Computed values

At the r2SCAN level, PbBaO2 (No. 14) shows an average Bader volume of Ba of 24.6 Å³, an average Bader volume of Pb of 24.6 Å³ and an average Bader volume of O of 15.8 Å³.
According to r2SCAN+U, BaNi2P2O8 (No. 148) has a ΔE_hull of 0.0 meV per atom and a volumetric mass density of 4.73 g/cm3.
At the HSE06 level, K3GaSe3 (C2/m) shows a calculated energy band gap of 3.17 eV.
At the r2SCAN level, PdSrO2 (No. 63) (remark: elastically unstable) shows a stiffness matrix element C11 of 151 GPa, a stiffness matrix element C12 of 59.6 GPa, a stiffness matrix element C13 of 12.0 GPa, a stiffness matrix element C22 of 164 GPa, a stiffness matrix element C23 of 48.1 GPa and a stiffness matrix element C33 of 128 GPa.
At the r2SCAN level, Ti2FeCoSi (Cm) shows an average volume per atom of 13.0 Å3/atom.
At the HSE06 with spin–orbit coupling level, electron transport in GaNa5Ge2 (No. 11) shows a Seebeck coefficient α for a doping density of 1e+18/cm³ at 900 K of -198 μV/K, a Seebeck coefficient α for a doping density of 1e+19/cm³ at 900 K of -217 μV/K and a Seebeck coefficient α for a doping density of 1e+20/cm³ at 900 K of -142 μV/K.
At the HSE06 level, the (100) facet of ZnMg3O4 (No. 221) (MgZnO2-terminated, with Mg2O2 beneath, from the bulk band edges) shows a surface ionization energy of 5.44 eV.
At the r2SCAN level, Pb2UO10P2 (No. 2) (300 K) shows a third-order anharmonic force in classically sampled thermal configurations as a percent of the harmonic force of 14, a four-phonon scattering as a percentage of all scattering of heat-carrying phonons of 20 and a coherences' conductivity κC as a percentage of total lattice thermal conductivity of 27.
At the r2SCANh level, Cs2Ba3P4O14 (No. 19) shows an average volume per atom of 17.7 Å3/atom. Experimentally, it has a volume of 17.60 Å³/atom (296 K, diffraction).
At the PBEsol level, TiCrGe (P-62m) shows a shear modulus μ of 81 GPa and an E of 209 GPa.
According to r2SCAN with HSE06 band edges, La replacing Sr (La_{Sr}) in W2Sr3O9 (No. 15) (on the 4e position, fractional coordinates 0, 0.24, 0.25) (remark: further charges may be stable) has a number of unpaired electrons in the +1 charge state of 0.00 and a number of unpaired electrons in the 0 charge state of 1.
According to r2SCAN+rVV10, Au(001) on TeO2(101) (paratellurite structure) (remark: this method failed a lab check: a work of adhesion's change between two substrates) has a separation work of 0.600 J/m2, a work of adhesion Wad (at most 2γ_metal) of 0.602 J/m2 and a Young–Dupré contact angle of 125 °.
According to TPSSh, Ca4N2ClI (No. 187) has a calculated energy band gap of 3.14 eV.
At the r2SCAN level, Sn2CoMg2 (No. 11) shows a mean net atomic charge of Mg from Bader analysis of 1.51 e, a mean net atomic charge of Co from Bader analysis of -0.98 e and a mean net atomic charge of Sn from Bader analysis of -1.02 e.
At the r2SCAN with HSE06 band edges level, N replacing O (N_{O}) in Ga2SrO4 (No. 14) (on the 4e position, fractional coordinates 0.15, 0.24, 0.08) shows a number of unpaired electrons in the +3 charge state of 2, a number of unpaired electrons in the +2 charge state of 1, a number of unpaired electrons in the +1 charge state of 0.00, a number of unpaired electrons in the 0 charge state of 1 and a number of unpaired electrons in the -1 charge state of 0.00.
At the r2SCAN level, the (110) facet of SnInAg (No. 216) (9.3 Å thick) (remark: doubtful) shows a WF of 4.26 eV.
At the r2SCAN level, PtFe2 (No. 71) shows a heat of formation of -0.22 eV per atom.
At the r2SCAN+rVV10 with HSE06 band edges level, Cl replacing O (Cl_{O}) in Sn2O3 (No. 148) (growth conditions most conducive to defect formation) (remark: further charges may be stable) shows an energy of defect formation with the Fermi level at the gap centre of 1.39 eV.
At the r2SCAN level, LaYRu (P21/c) shows a heat of formation of -0.27 eV per atom.
According to AM05, HfZr3N4 (No. 25) (remark: doubtful: it includes the strain energy of another functional's geometry) has a heat of formation of -2.01 eV per atom.
According to r2SCAN+rVV10, CdHo2S4 spinel has a Ho RMS displacement per axis at 298 K of 0.099 angstrom, a Cd RMS displacement per axis at 298 K of 0.108 angstrom and a S RMS displacement per axis at 298 K of 0.099 angstrom.
At the r2SCAN and HSE06 level, EuPS3 (No. 14) shows a wavenumber ν̃ of the most intense IR line of 569 cm^-1, an IR intensity of the most intense mode of 358 km/mol, a combined IR intensity of all vibrational modes of 1298 km/mol and a maximum polar-mode LO frequency ωLO of 617 cm^-1.
At the r2SCAN+rVV10 level, AuBiCaSe3 (No. 11) shows a free-carrier plasma energy without interband screening of 1.56 eV, a minimum principal-axis bare plasma energy ħω_p,min of 0.18 eV, a lowest-energy plasmon of 16.03 eV, a fraction of incident sunlight absorbed by an opaque specimen of 63 %, a daylight transmittance of a 10 nm film of 37 % and a width of the energy range where the principal components of Re ε differ in sign of 0.00 eV.
According to Boltzmann transport with scattering in proportion to the density of states (r2SCAN's bands fitted to HSE06's, with spin-orbit coupling), SrCu2GeSe4 (Ama2) (temperature: 600, bands: hse06, doping: 19) has a thermopower at n = 10¹⁹ cm⁻³ and T = 600 K with a scattering rate proportional to the density of states of -320 μV/K and a thermopower at 600 K for 10¹⁹ cm⁻³ hole doping with a scattering rate proportional to the density of states of 382 μV/K.
According to r2SCAN, Au3Nb2Zr4C3 (No. 15) has an average Bader volume of Zr of 13.2 Å³, an average Bader volume of Nb of 13.5 Å³, an average Bader volume of Au of 25.1 Å³ and an average Bader volume of C of 13.4 Å³.
According to r2SCAN+rVV10 with HSE06 band edges, trigonal BaMg2Sb2(0001) with a hexagonal PbI2(0001) [4H polytype] overlayer has a VBO (film relative to the substrate) of -2.52 eV and a CBO (film relative to the substrate) of -1.49 eV.
According to r2SCAN, PdRh2Ca6 (No. 71) has a Rh–Rh nearest-neighbor distance of 2.62 angstrom, a nearest-neighbour Ca–Rh distance of 2.84 angstrom, a nearest-neighbour Rh–Pd distance of 2.99 angstrom and a nearest-neighbour Ca–Pd distance of 3.15 angstrom.
At the r2SCAN level, Na8CmSi6O18 (No. 166) shows an effective mass of conduction electrons within the a–b plane of 2.7 m_0 and a c-axis electron effective mass of 9.2 m_0.
According to HSE06+D3, CdBeTe2 (I-42d) has an average volume per atom of 26.6 Å3/atom.
At the r2SCAN with HSE06 band edges level, C replacing O (C_{O}) in HgNa2O2 (No. 139) shows a trap level Et − Ev (2+/+) of 0.28 eV, a trap depth Ec − Et (2+/+) of 2.68 eV, a trap level Et − Ev (+/0) of 1.37 eV and a trap depth Ec − Et (+/0) of 1.59 eV.
According to HSE06, the (001) facet of Mo3Y2O12 (No. 32) (O-terminated, with Mo and 2 O beneath, from the bulk band edges) has a surface ionization energy of 9.83 eV.
At the r2SCAN+U+rVV10 level, CuAsBrCl6 (No. 1) shows a heat of formation of -0.55 eV per atom.